PBEsol gives SrPd<sub>2</sub>Si<sub>2</sub> in I4/mmm a density of states within about 0.2 eV of the Fermi energy of 0.561 states/eV per atom, a Voigt–Reuss–Hill shear modulus of 47.37 GPa, a Young's modulus (Voigt–Reuss–Hill average) of 123.2 GPa, an elastic stiffness coefficient c<sub>11</sub> of 167.1 GPa, an elastic stiffness coefficient c<sub>12</sub> of 59.00 GPa and an elastic stiffness coefficient c<sub>13</sub> of 79.75 GPa.
PBEsol ΔSCF, scaled to measurement predicts that CaP3O8F in P21 has an energy of the first 4f→5d absorption band of Ce³⁺ of 4.24 eV and a photon energy of Ce(III) 5d-4f luminescence of 4.11 eV.
r2SCAN gives UOs2P2 in I4/mmm a maximum local moment m<sub>max</sub> of 2.11 Bohr magnetons, a net magnetization of 0.00 T, a magnitude of the spin polarization at the Fermi level of 0.0 % and an energy by which FM order is favored over the best competing order of -112 meV per magnetic atom.
r2SCAN predicts that BaNiPdP<sub>2</sub> in P4/nmm has a volume of 19.7 Å3/atom.
r2SCAN, for the best-conducting or the mean polarisation predicts that LiMgHgIn in F-43m (remark: above a zero of ε1 at 1.16 eV that is too damped to count) has a lowest plasmon energy (best-conducting or mean polarization) of 9.80 eV.
PBEsol gives a sheet of HfTiS4 (on the lattice of HfTiSe4) a calculated energy gap of 0.58 eV.
r2SCAN+rVV10 gives rubidium tellurite (Rb<sub>2</sub>TeO<sub>3</sub>) in C2/m a volume of 22.6 Å3/atom. Experiment gives it a volume of 22.73 Å³/atom (diffraction).
r2SCAN gives CsRbPtAs<sub>2</sub> in Cmcm an enthalpy of formation of -0.62 eV atom⁻¹.
PBE gives hexagonal Li3P in P63/mmc (+2% biaxial strain in the (11-20) plane, other dimensions held) a calculated min. direct gap of 2.096 eV.
r2SCAN gives MoS2, doped with 10^20.7 cm⁻³ Nb, grown at 1100 °C with anion share 0.75 a log₁₀(p/cm⁻³) of 20.70, a log₁₀ solid solubility (cm⁻³) of 20.85 and a supersaturation in energy terms of -0.114 eV.
r2SCAN+U+rVV10 gives ZnMnWBr7 in C2 a decomposition energy ΔE<sub>d</sub> (compound minus competing phases) of 52 meV/atom.
PET-OMAD-S+D3(BJ) (machine-learned potential) predicts that a two-dimensional crystal of Hf<sub>2</sub>SnS<sub>6</sub> in C2/m (2 ML) has a cleaving energy of 0.61 J/m².
a learned potential, quasi-harmonic to first order, on a structure that the potential relaxed and DFT didn't predicts that MgIr2 in P63/mmc has an average linear thermal expansion coefficient at room temperature (machine-learning potential) of 7.3 ppm/°C, a mean linear thermal expansion coefficient from 300 to 1000 K predicted by a machine-learning potential of 7.6 ppm/°C, an average Grüneisen parameter at room temperature from a machine-learning potential of 1.89, a (∂P/∂T)_V at room temperature from a machine-learned interatomic potential of 4.62 MPa/K, an α<sub>a</sub>(300 K) from a machine-learned interatomic potential of 7.5 ppm/°C and a linear thermal expansivity parallel to b at room temperature (machine-learned force field) of 7.5 ppm/°C.
MACE-MPA-0 (machine-learned potential) gives Lu2GaAlO6 in R3 a Voigt–Reuss–Hill shear modulus of 76.77 GPa, a Young's modulus (Voigt–Reuss–Hill average) of 196.7 GPa, an elastic stiffness coefficient c<sub>11</sub> of 312.1 GPa, an elastic stiffness coefficient c<sub>12</sub> of 153.8 GPa, an elastic stiffness coefficient c<sub>13</sub> of 80.65 GPa and an elastic stiffness coefficient c<sub>33</sub> of 179.2 GPa.
r2SCAN+rVV10 predicts that Rb<sub>3</sub>Sb<sub>2</sub>Br<sub>9</sub> in P-3m1 has a ¹²¹Sb quadrupole coupling constant of 1.64 mm/s.
PBE+U gives Rb<sub>2</sub>NaMnCl<sub>6</sub> in P2<sub>1</sub>/c a total magnetic moment per atom of 0.40 Bohr magnetons per atom.